Q: What does r²SCAN+rVV10 give for Li2MgSnBr6 (R3)?
A: The calculated smallest direct gap is 3.53 eV and the calculated band gap in the presence of spin-orbit coupling is 3.39 eV.

Task: estimate the HSE06 hybrid DFT result for monoclinic C2O6PtRb2 (C2/m).
Answer: calculated smallest direct gap 3.19 eV, calculated band gap in the presence of spin-orbit coupling 3.22 eV and calculated lowest direct bandgap including spin-orbit interaction 3.24 eV

Task: estimate the HSE06 hybrid DFT result for tetragonal AsCu2K (I4_1/amd).
Answer: calculated smallest direct gap 1.42 eV

Task: estimate the HSE06 hybrid DFT result for monoclinic LiMn2O4 (C2/m).
Answer: calculated smallest direct gap 2.38 eV
As measured, LiMn2O4 (Fd-3m) has a band gap of 1.2 eV.

Q: What does r²SCAN+rVV10 give for monoclinic Br4CdIIn (C2/m)?
A: The calculated smallest direct gap is 2.33 eV and the calculated band gap in the presence of spin-orbit coupling is 2.27 eV.

Task: estimate the HSE06 hybrid DFT result for C14H13NO4 (Pc).
Answer: calculated smallest direct gap 3.76 eV and calculated band gap in the presence of spin-orbit coupling 3.69 eV

Q: What does r²SCANh give for tetragonal Ca2Cl3NaNi (P4/mmm)?
A: The calculated smallest direct gap is 1.74 eV, the ρ is 2.56 g/cm3 and the energy above the convex hull of competing phases is 313 meV/atom.

Task: estimate the HSE06 hybrid DFT result for C2H8Cl2N4O2Zn (P-1).
Answer: calculated smallest direct gap 6.55 eV and calculated band gap in the presence of spin-orbit coupling 6.45 eV